DFT results

| Formula | Space group | Case | Theory | Volume [Å³/atom] | experiment |
|---|---|---|---|---|---|
| B2 ScCo | - | - | HISS | 17.0 | volume = 15.55 Å³/atom (diffraction) |
| C2H5N3S2 | P21 | - | r2SCAN+rVV10 | 10.8 | - |
| tetragonal HfZr2Ge2 | P4/mbm | - | DFT (r2SCAN) | 19.3 | - |
| triclinic CuZnP2O7 | P-1 | - | DFT (r2SCAN) | 10.8 | - |
| tetragonal Ag2ZnPbO4 | I-4 | - | hybrid DFT (HSE06) | 15.8 | - |
| tetragonal Fr5CuO2Po | P4/mmm | - | r2SCAN+D3(BJ)-ATM | 40.2 | - |
| tetragonal Nb4Rh | I4/m | - | vdW-DF-cx | 16.8 | - |
| orthorhombic TiNbRh4Al2 | Pmm2 | - | GAM | 14.9 | - |
| trigonal Y2In3Ga3P8 | P3m1 | - | PET-OMat-S (machine-learned potential) | 25.4 | - |
| cubic Gd3GaCl3 | Pm-3m | - | r2SCAN+rVV10 | 25.8 | - |
| tetragonal Fe11Co5 | P4/mmm | - | DFT (r2SCAN) | 11.4 | - |
| Na2SnBrI3 | I4mm | at 3 GPa | DFT (r2SCAN) | 37.0 | - |
| orthorhombic BaLaGe | Cmcm | - | DFT (r2SCAN) | 37.0 | - |
| ScAl2N3 | Amm2 | - | DFT (r2SCAN) | 11.0 | - |
| orthorhombic Ta3Mo13 | Amm2 | - | DFT (r2SCAN) | 16.0 | - |
| triclinic Sr2CrPuO6 | P-1 | - | r2SCAN+U | 13.3 | - |
| LaYIr2Zn | Pmmm | 1 + 1 superlattice | SevenNet-0 (machine-learned potential) | 21.5 | - |
| Sr3Ni4Sn4 | I-43m | - | DFT (r2SCAN) | 22.4 | - |
| CuSCN | Pbca | - | r2SCAN+rVV10 | 15.8 | volume = 16.53 Å³/atom (diffraction) |
| delafossite LaCuO2 | - | -1.2% biaxial strain parallel to (0001) | DFT-PBEsol | 17.4 | unstrained LaCuO2 (R-3m): volume = 18.10 Å³/atom (diffraction) |
| hexagonal La2Ag6Al9 | P6/mmm | - | DFT (r2SCAN) | 20.7 | - |
| cubic ZnO | F-43m | - | vdW-DF2 | 13.0 | ZnO (P63mc): volume = 11.90 Å³/atom (293 K, diffraction) |
| LTO La2CuO4 | - | - | r2SCAN+U | 13.7 | volume = 13.63 Å³/atom (diffraction) |
| tetragonal MgPtZn2 | I4/mmm | - | DFT (r2SCAN) | 14.7 | - |
| hexagonal TiNiGa | P-62m | - | DFT (r2SCAN) | 13.6 | volume = 14.08 Å³/atom (diffraction) |
| orthorhombic Pr2Ni3Ge5 | Ibam | - | DFT (r2SCAN) | 17.3 | - |
| orthorhombic RbNaPtP2 | Cmcm | - | DFT (r2SCAN) | 24.1 | - |
| monoclinic IrAg2Zn6 | C2/m | - | DFT-PBEsol | 14.3 | - |
| tetragonal Nb5Sb4 | I4/m | - | DFT (r2SCAN) | 21.5 | volume = 21.02 Å³/atom (diffraction) |
| trigonal Nb10Pb7 | P-31m | - | DFT (r2SCAN) | 21.2 | - |
| tetragonal Zn8SeTe7 | P-4m2 | - | Stillinger-Weber (force field) | 27.6 | - |
| orthorhombic Ge7C | Pmm2 | - | DFT-PBEsol | 19.8 | - |